Calculations on PtAg2Au (R-3m) with r2SCAN yield an incompressibility of 154 GPa. With r2SCAN, we obtain for CoMnY2Si2C (Cm) an incompressibility of 114 GPa. Calculations on Si5As2 (C2/m) with r2SCAN yield an incompressibility of 61 GPa. With r2SCAN, we obtain for tetragonal LaVO4 (I41/amd) an incompressibility of 115 GPa. As measured, LaVO4 (I41/amd) has a bulk modulus of 93 GPa (nanostructure, high-pressure XRD).